Calculated properties

According to r²SCAN+rVV10, with polar phonons by Feynman's polaron, Zn2GeSe4 (I-4, tetragonal) has an electron large-polaron effective mass of 0.175 m_e.

According to GGA-PBEsol, InAl5N5P (P3m1) has a minimum optical phonon frequency ω_min at the Γ point (imaginary modes negative) of 58.05 cm⁻¹.

At the r²SCAN+rVV10 level, Cs2AgTaS4 (cesium silver tantalum sulfide) (C2, monoclinic) shows a theoretical density of 4.49 g/cm3, an energy above the convex hull of competing phases of 5 meV atom⁻¹ and a cohesive energy of 4.42 eV/atom.

At the HSE level, BiSeI (Pnma, orthorhombic) shows a calculated smallest direct band-gap energy Eg,dir of 2.19 eV. Measurements on BiSeI (Pnma) find a smallest direct gap of 1.39 eV (film, room-temperature photoluminescence peak).

At the GGA-PBE level, WIr (Cmcm) shows a theoretical density of 20.20 g/cm3, a cohesive energy of 7.99 eV/atom and a density of states at the Fermi level of 1.04 per eV per atom.

At the r²SCAN level, polydymite (Ni3S4) shows a theoretical density of 4.84 g/cm3, an energy above the convex hull of competing phases of -42 meV atom⁻¹, a cohesive energy of 4.17 eV/atom and a density of states at the Fermi level of 0.41 per eV per atom. When it is measured, the density is 4.7 g/cm³.

According to GGA-PBEsol, antifluorite Na2Te (under 4.5 GPa) has a mean atomic volume of 27.0 A^3/atom. Measurements on Na2Te (Fm-3m) at ambient pressure find a volume of 32.60 Å³/atom (diffraction).

At the GGA-PBE level, stannite Cu2CdSnS4 (I-42m, tetragonal) shows a theoretical density of 4.63 g/cm3, an energy above the convex hull of competing phases of 8 meV atom⁻¹, a cohesive energy of 3.32 eV/atom and a density of states at the Fermi level of 0.006 per eV per atom. Experiment gives Cu2CdSnS4 (I-42m) a density of 4.766 g/cm³ (tetragonal, X-ray density).

According to GGA-PBEsol, Ti2VB6 (titanium vanadium boride) (R-3m, rhombohedral) has a near-Fermi-level density of states (DOS, window half-width ≈ 0.4 eV) of 0.270 states/eV per atom, a shear modulus (VRH average) of 260.4 GPa, a Young's modulus (Voigt–Reuss–Hill average) of 594.1 GPa, a highest phonon frequency at q = 0 for the cell used in the calculation of 932.5 cm⁻¹, a ΔE_mix vs. P6/mmm TiB2 and P6/mmm VB2 of 4.640 meV atom⁻¹ and a VRH Poisson's ratio of 0.141.

At the a learned potential, harmonic, on a structure that the potential relaxed and DFT didn't level, ordered Cs0.2Na0.4Li0.4Cl (Amm2, orthorhombic) shows a lowest zone-center optical phonon frequency (MLIP, imaginary shown as negative) of 39 cm⁻¹, an ω_max(Γ) (MLIP, no LO-TO splitting) of 401 cm⁻¹, a lowest phonon frequency at cell-doubling wavevectors from a machine-learning potential (negative if imaginary) of 17 cm⁻¹, a largest imaginary phonon frequency from a machine-learning potential (given as negative, 0 if none) of 0 cm⁻¹, a MLIP maximum phonon frequency of 444 cm⁻¹ and a ⟨ωph⟩ (ML potential) of 163 cm⁻¹.

According to r²SCAN+rVV10, Li2CdI4 (lithium cadmium iodide) (I-42m, tetragonal) has a Fröhlich αe of 1.50, a large electron polaron binding energy of 37.2 meV, a mean LO-phonon energy ELO of 24 meV and a zero-frequency permittivity ε(0) used in polaron modelling of 5.4.

According to GGA-PBE, Ce3B14 (cerium boride) (Cmmm, orthorhombic) has a mean atomic volume of 10.6 A^3/atom.

At the r²SCANh level, BaSrTiTcO6 (F-43m, cubic) shows a mean atomic volume of 12.5 A^3/atom.

According to r²SCAN, EuClF (P-62m, hexagonal) (remark: the magnetic order is undecided) has a total magnetic moment per atom of 2.33 μB/atom.

According to PET-MAD-S 1.6 (machine-learned potential), NaSnSi (sodium tin silicide) (P4/nmm, tetragonal) has a minimum optical phonon frequency ω_min at the Γ point (imaginary modes negative) of 79.38 cm⁻¹.

According to GGA-PBEsol, intermetallic InRh (Pm-3m, cubic) (with the lattice vectors of YRh) has a mean distance to the closest neighbouring atom of 2.930 Å and a mean bond length between the In site and its 8 nearest neighbours of 2.930 Å.

At the r²SCAN+rVV10 level, Rb2PbO3 (rubidium lead oxide) (Cmc21, orthorhombic) shows a B0 of 47 GPa.

At the HSE level, alpha-Ag3VO4 shows a calculated band gap Eg of 2.05 eV.

At the HSE level, LiAuI2 (lithium gold iodide) (C2/c, monoclinic) shows a calculated band gap Eg of 3.72 eV.

At the HSE level, Cs3BiF6 (cesium bismuth fluoride) (Fm-3m, cubic) shows a calculated band gap Eg of 5.79 eV.

According to r²SCAN, intermetallic Fe2PtSn (I4/mmm, tetragonal) has a theoretical density of 11.50 g/cm3, an energy above the convex hull of competing phases of 283 meV atom⁻¹, a cohesive energy of 4.59 eV/atom and a density of states at the Fermi level of 0.54 per eV per atom.

According to r²SCAN, Mn5NiRhPd (Immm) has a theoretical density of 8.01 g/cm3, a cohesive energy of 4.08 eV/atom and a density of states at the Fermi level of 0.40 per eV per atom.

At the GGA-PBEsol level, VZr2N3 (I4/mmm) (remark: not the ground state) shows a minimum optical phonon frequency ω_min at the Γ point (imaginary modes negative) of 153.8 cm⁻¹.

At the rev-vdW-DF2 level, intermetallic Hf2Bi (I4/mmm, tetragonal) shows a total magnetic moment per atom of 0.00 μB/atom.

At the r²SCAN level, BaGaSi (barium gallium silicide) (P-6m2, hexagonal) shows a ΔEf of -0.56 eV/atom.

According to r²SCAN+rVV10, sphalerite-type CdSe has a theoretical density of 5.59 g/cm3 and a cohesive energy of 2.74 eV/atom. In the lab, CdSe (F-43m) shows a density of 5.66 g/cm³ (zinc blende). In the lab, CdSe (P63mc) shows a cohesive energy of 2.46 eV per atom (Born-Haber cycle).

At the GGA-PBE level, B2 RuHf (Pm-3m, cubic) shows a mean atomic volume of 17.1 A^3/atom. In the lab, it shows a volume of 16.77 Å³/atom (diffraction).

At the r²SCAN+D4 level, H2SiO (P-1, triclinic) shows a magnitude of the lattice energy of 74.2 kJ mol⁻¹.

At the r²SCAN level, PbBeO3 (lead beryllium oxide) (C2/m, monoclinic) shows a theoretical density of 7.92 g/cm3 and a cohesive energy of 4.61 eV/atom.

At the r²SCAN with independent particles and rev-vdW-DF2's gap level, ordered In0.25Ga0.5Al0.25Se (P3m1, trigonal) shows an ε∞ (IPA) of 8.48 and a spread of the absorption onset energy E_onset between polarisations of 1.20 eV.

At the r²SCAN level, Ca2Zn2SnN4 (calcium zinc tin nitride) (R-3m, rhombohedral) shows a theoretical density of 5.64 g/cm3, an energy above the convex hull of competing phases of 10 meV atom⁻¹ and a cohesive energy of 3.84 eV/atom.

According to HSE, NaLiWO4 (sodium lithium tungsten oxide) (I212121, orthorhombic) has a calculated smallest direct band-gap energy Eg,dir of 6.44 eV.